Calculated properties

Compound, Space group, Case, lab value, Theory, Remark, Result
rhombohedral Na2SrHf2N4, R-3m, -, -, r2SCAN meta-GGA, -, magnetic moment 0.0 μB per atom
Sr3LaMg4, P4/mmm, -, -, r2SCAN meta-GGA, -, absorption of a small sphere in water (400 to 700 nm) 30 μm²/μm³; absorption of a small sphere in water (700 to 1350 nm) 8.2 μm²/μm³
Nb8Ni, I4/mmm, -, -, r2SCAN meta-GGA, -, bulk modulus 181 GPa
P-31m Ta2N (0001)/Pnnm RuAs2 (010) interface, -, -, -, r2SCAN+rVV10, -, shortest distance across 2.55 Å; interface dipole 0.0807 eV
tetragonal Sr2Y2O5, P4/mmm, -, -, v2-sregTM, doubtful, hole mass (harmonic mean over directions) 1.291 m_e
MnP-type NiSi, -, -, -, "phonons alone in r2SCAN, at 300 K", -, mean free path of electrons at 300 K in r2SCAN 14.6 nm
tetragonal CrPt2Al, P4/mmm, -, -, r2SCAN meta-GGA, -, formation energy -0.7 eV per atom
triclinic Cs2HgBe2I6, P-1, -, -, r2SCAN+rVV10, -, energy above hull 61 meV/atom; cohesive energy 2.69 eV/atom; density 4.53 g/cm³; formation energy with spin-orbit coupling -0.958 eV/atom
PbY4Te3, I4/mmm, -, -, r2SCAN+rVV10, -, density 6.67 g/cm³; energy above competing phases 1 meV/atom; cohesive energy 4.92 eV/atom; states at Fermi level 0.39 per eV per atom
AlSbSiS, P3m1, -, -, r2SCAN+rVV10, -, volume 26 Å³ per atom
tetragonal Ca2Ir4ZnSi3, P-4m2, -, -, r2SCAN meta-GGA, -, formation energy -0.9 eV per atom
monoclinic SrHfS3, C2/m, -, -, r2SCAN+rVV10, -, formation energy -1.9 eV per atom
tetragonal NiGeSe2, P4/nmm, -, -, PBEsol+DMFT, -, largest lasting moment of a d shell in the paramagnet 0.096 μB; largest instantaneous moment of a d shell 0.910 μB; mass enhancement of the quasiparticles 1.243
chrysoberyl-type BeCr2O4, -, (211) surface plane, -, r2SCAN meta-GGA, may be polar, surface energy 2.0 J/m²
rhombohedral Mg4Pd3Ag, R-3m, -, -, r2SCAN meta-GGA, -, absorption of a small sphere in water (400 to 700 nm) 32 μm²/μm³; absorption of a small sphere in water (700 to 1350 nm) 1.0 μm²/μm³
orthorhombic Sr2CaTe3, Immm, at 300 K, -, r2SCAN+rVV10, -, frequency below which heat is carried (50%) 52 cm-1; frequency below which heat is carried (90%) 92 cm-1
hexagonal BaAgAs, P63/mmc, -, volume = 27.32 Å³/atom (diffraction), r2SCAN meta-GGA, -, volume 28 Å³ per atom
tetragonal CoSnPb, P4/nbm, 2 + 2 superlattice, -, SevenNet-0 (machine-learned potential), -, shear modulus (Hill average) 20.75 GPa; Young's modulus (Hill average) 57.21 GPa; Poisson's ratio (Hill average) 0.379; longitudinal speed of sound in a polycrystal 3.169 km/s; transverse speed of sound in a polycrystal 1.401 km/s; elastic Debye temperature 173.0 K
cubic Y2O3, Ia-3, calcium atom occupying an yttrium lattice site neighboring a silicon atom occupying an yttrium lattice site, -, PBE0, -, binding energy (positive if they attract) (Ca_Y(-1) + Si_Y(+2) → Ca_Y–Si_Y(+1)) 0.84 eV; binding energy (positive if they attract) (Ca_Y(-1) + Si_Y(+1) → Ca_Y–Si_Y(0)) 0.47 eV; binding energy (positive if they attract) (Ca_Y(-1) + Si_Y(-1) → Ca_Y–Si_Y(-2)) -0.18 eV
KCrF6, R-3, -, -, r2SCAN+U, -, Curie temperature 1.4 K; mean field temperature 1.9 K; Curie Weiss temperature 1.9 K; magnon bandwidth 1.7 meV; spin wave stiffness 4.2 meV Å²; exchange stiffness 0.02 pJ/m
monoclinic Au2Ga2Se3S, C2, -, -, r2SCAN meta-GGA, -, "band centre from the valence band top (filled shells, Se 4p) -2.63 eV; electrons per atom (filled shells, S 3p) 4.6; band centre from the valence band top (filled shells, S 3p) -3.76 eV"
rhombohedral La3Rh2Pt7, R-3m, -, -, r2SCAN meta-GGA, -, shear modulus 55.3 GPa; Young's modulus 150 GPa; Poisson ratio 0.35; density 14.4 g/cm³; hydrostatic bulk modulus 169 GPa; universal anisotropy index 0.66
Rb2PtI6, Fm-3m, -, -, r2SCAN+SOC, "The undoped crystal's own electrons and holes change the coefficient by 10 μV/K or more up to 10¹⁹ per cm³ at 600 K and up to 10²⁰ at 900 K, and the second set's often at heavier doping and lower temperature too. Those values, of which some even have their sign reversed, hang on the gap, and on giving electrons and holes the same relaxation time. r2SCAN usually makes a gap too narrow. HSE06 gives these bands a gap of 0.91 eV", undoped conductivity over relaxation time (300 K) 0.0014 ×10¹⁸ per Ω m s; undoped conductivity over relaxation time (600 K) 0.19 ×10¹⁸ per Ω m s; undoped conductivity over relaxation time (900 K) 1.2 ×10¹⁸ per Ω m s
orthorhombic FeCoP, Pnma, -, -, r2SCAN meta-GGA, -, nearest neighbours (Co–P) 2.13 Å; nearest neighbours (Fe–P) 2.25 Å
orthorhombic Rb2BiWO4(PO4), Ibca, -, -, r2SCAN meta-GGA, -, strongest infrared line 928 cm-1; strongest infrared line's intensity 1516 km/mol; total infrared intensity 8615 km/mol; highest polar longitudinal frequency 1098 cm-1
triclinic Zn2Mn9O13, P-1, -, -, r2SCAN+U, -, volume 12 Å³ per atom
rhombohedral ThNF, R-3m, -, band gap = 3.0 eV (approximate experimental value), DD-RSH-CAM, -, calculated smallest direct gap 4.225 eV
tetragonal La2MgZn4In3, P-4m2, -, -, r2SCAN meta-GGA, -, plasma frequency 4.38 eV; rms Fermi velocity 7.03 ×10⁵ m/s; resistivity times mean free path 18.9 ×10⁻¹⁶ Ω m²; lowest plasma frequency 3.46 eV; highest plasma frequency 4.78 eV; resistivity times mean free path along best axis 15.9 ×10⁻¹⁶ Ω m²
cubic Co6Sn2B, Fm-3m, -, -, r2SCAN meta-GGA, "metallic, and in good metals electrons carry most of the heat", bulk over shear modulus 2.78; longitudinal sound speed 5.13 km/s; transverse sound speed 2.53 km/s; mean sound speed 2.84 km/s; Debye temperature 371 K; minimum lattice thermal conductivity 1.1 W/(m K)
ZrTl, P4/mmm, -, -, r2SCAN meta-GGA, -, mean Bader charge (Zr) 1.00 e; mean Bader charge (Tl) -1.00 e
triclinic Mn2Sc2Se5, P-1, -, -, r2SCAN+rVV10, -, magnetic moment 0.0 μB per atom
Cmcm HfTe5 (010)/P4/mmm MnIr (110) interface, -, -, -, r2SCAN+rVV10, -, work of separation 2.02 J/m²; shortest distance across 2.59 Å; contact potential -0.29 eV